crystal  space group  case  method  result  measured
NiFe2Si  F-43m  -  r²SCAN  phonon entropy at 50 K 3.2 J/(mol K); phonon entropy at 100 K 20.4 J/(mol K); phonon entropy at 200 K 62.4 J/(mol K); phonon entropy at 298 K 96.0 J/(mol K); phonon entropy at 600 K 161.2 J/(mol K); phonon entropy at 1000 K 211.2 J/(mol K)  -
CuZr5Ge3  P63/mcm  -  r²SCAN  energy above the hull (EAH) 49 meV/atom; energy of cohesion 5.62 eV per atom; total density of states (TDOS) at E_F 0.67 per eV per atom; bare electronic specific heat coefficient γ 14.13 mJ/(mol K²); calculated density 7.29 g/cm^3  -
AuSiAs  C2  -  r²SCAN  heat capacity at constant volume (50 K) 20.4 J/(mol K); heat capacity at constant volume (100 K) 40.2 J/(mol K); heat capacity at constant volume (200 K) 60.0 J/(mol K); heat capacity at constant volume (298 K) 67.2 J/(mol K); heat capacity at constant volume (600 K) 72.9 J/(mol K); heat capacity at constant volume (1000 K) 74.1 J/(mol K)  -
TaNi7  I4/mmm  -  PBEsol+DMFT  electronic heat capacity coefficient 22.368 mJ/(mol K²)  -
NiAgBr6  C2/m  on the lattice of PdAgBr6  PBEsol+DMFT  electronic heat capacity coefficient 24.032 mJ/(mol K²)  -
Sc4MoIr3  I4/mmm  -  PBEsol+DMFT  electronic heat capacity coefficient 25.144 mJ/(mol K²)  -
Bi2BaO6  Fddd  -  r²SCAN  phonon entropy at 50 K 30.6 J/(mol K); phonon entropy at 100 K 77.4 J/(mol K); phonon entropy at 200 K 160.2 J/(mol K); phonon entropy at 298 K 226.8 J/(mol K); phonon entropy at 600 K 366.3 J/(mol K); phonon entropy at 1000 K 476.1 J/(mol K)  -
ordered Hf0.5Zr0.5NbGa  P4/mmm  -  PBEsol+DMFT  electronic heat capacity coefficient 6.393 mJ/(mol K²)  -
Al2ZnSe4  Fd-3m  -  r2SCAN, harmonic, at constant volume  r2SCAN harmonic phonon heat capacity at 298 K 161.7 J/(mol K)  -
Al2Ni4Y2Ca  C2/m  -  r²SCAN  energy above the hull (EAH) 27 meV/atom; energy of cohesion 4.49 eV per atom; total density of states (TDOS) at E_F 0.60 per eV per atom; bare electronic specific heat coefficient γ 12.69 mJ/(mol K²); calculated density 5.12 g/cm^3  -
AlZnPt2Co2Hf2  P-4m2  -  r²SCAN  energy above the hull (EAH) 19 meV/atom; energy of cohesion 5.59 eV per atom; total density of states (TDOS) at E_F 0.27 per eV per atom; bare electronic specific heat coefficient γ 5.12 mJ/(mol K²); calculated density 13.05 g/cm^3; energy of formation including the spin-orbit interaction -0.768 eV per atom  -
InMnRh2  P4/mmm  -  r²SCAN  energy above the hull (EAH) 24 meV/atom; energy of cohesion 4.63 eV per atom; total density of states (TDOS) at E_F 0.38 per eV per atom; bare electronic specific heat coefficient γ 3.56 mJ/(mol K²); calculated density 10.17 g/cm^3  -
Co5Mg2B4  Fmmm  -  r2SCAN, quasi-harmonic to first order, at constant pressure, with the electrons' part, if any  heat capacity at constant pressure at 300 K (r2SCAN) 219 J/(mol K)  -
Be3SrO4  P-62c  -  r²SCAN  heat capacity at constant volume (50 K) 13.6 J/(mol K); heat capacity at constant volume (100 K) 40.0 J/(mol K); heat capacity at constant volume (200 K) 85.6 J/(mol K); heat capacity at constant volume (298 K) 120.8 J/(mol K); heat capacity at constant volume (600 K) 170.4 J/(mol K); heat capacity at constant volume (1000 K) 188.0 J/(mol K)  -
Ga2Se2S  Cc  -  r²SCAN  phonon entropy at 50 K 21.0 J/(mol K); phonon entropy at 100 K 60.5 J/(mol K); phonon entropy at 200 K 124.5 J/(mol K); phonon entropy at 298 K 168.5 J/(mol K); phonon entropy at 600 K 252.0 J/(mol K); phonon entropy at 1000 K 315.0 J/(mol K)  -
AuAg2PtBa8  P2/m  -  r²SCAN  energy above the hull (EAH) 32 meV/atom; energy of cohesion 2.99 eV per atom; total density of states (TDOS) at E_F 0.83 per eV per atom; bare electronic specific heat coefficient γ 23.5 mJ/(mol K²); calculated density 4.81 g/cm^3; energy of formation including the spin-orbit interaction -0.383 eV per atom  -
SnMoO2  P3m1  -  PBEsol+DMFT  electronic heat capacity coefficient 4.340 mJ/(mol K²)  -
OsCs4H6  Im-3m  -  r2SCAN+rVV10  energy above the hull (EAH) 146 meV/atom; energy of cohesion 2.50 eV per atom; total density of states (TDOS) at E_F 0.35 per eV per atom; bare electronic specific heat coefficient γ 9.1 mJ/(mol K²); calculated density 3.92 g/cm^3; energy of formation including the spin-orbit interaction -0.169 eV per atom  -
Hf3Te  Pm-3n  -  GGA-PBEsol  lowest Γ-point phonon frequency excluding acoustic modes (imaginary reported as negative) 77.01 cm⁻¹; average linear thermal expansion coefficient at 300 K 12.49 ppm/K; average Grüneisen parameter at 300 K 2.188; C_p at 300 K 103.16 J/(mol K); third-law entropy at 298.15 K 182.72 J/(mol K)  -
ScSe2S  Cmcm  -  r2SCAN+rVV10  energy above the hull (EAH) 95 meV/atom; energy of cohesion 4.41 eV per atom; total density of states (TDOS) at E_F 0.14 per eV per atom; bare electronic specific heat coefficient γ 1.32 mJ/(mol K²); calculated density 4.86 g/cm^3  -
KPrO2  R-3m  -  r²SCAN  phonon entropy at 50 K 9.2 J/(mol K); phonon entropy at 100 K 32.4 J/(mol K); phonon entropy at 200 K 76.8 J/(mol K); phonon entropy at 298 K 110.0 J/(mol K); phonon entropy at 600 K 175.6 J/(mol K); phonon entropy at 1000 K 225.2 J/(mol K)  -
Ba2Pd3PtAs4  P-4m2  -  r²SCAN  energy above the hull (EAH) 48 meV/atom; energy of cohesion 4.18 eV per atom; total density of states (TDOS) at E_F 0.56 per eV per atom; bare electronic specific heat coefficient γ 13.1 mJ/(mol K²); calculated density 8.54 g/cm^3; energy of formation including the spin-orbit interaction -0.821 eV per atom  -
TaPtZnO6  P42nm  -  r²SCAN  energy above the hull (EAH) 91 meV/atom; energy of cohesion 5.28 eV per atom; total density of states (TDOS) at E_F 0.30 per eV per atom; bare electronic specific heat coefficient γ 6.39 mJ/(mol K²); calculated density 8.86 g/cm^3; energy of formation including the spin-orbit interaction -1.720 eV per atom  -
Ag2CO3  P21/m  at 8 GPa  r²SCAN  lowest Γ-point phonon frequency excluding acoustic modes (imaginary reported as negative) 25.69 cm⁻¹; average linear thermal expansion coefficient at 300 K 11.89 ppm/K; average Grüneisen parameter at 300 K 1.446; C_p at 300 K 106.62 J/(mol K); third-law entropy at 298.15 K 147.24 J/(mol K)  Ag2CO3 (P21/m) at ambient pressure: heat capacity = 112.3 J/(mol K) (298 K), standard entropy = 167 J/(mol K) (298.15 K, evaluated compilation)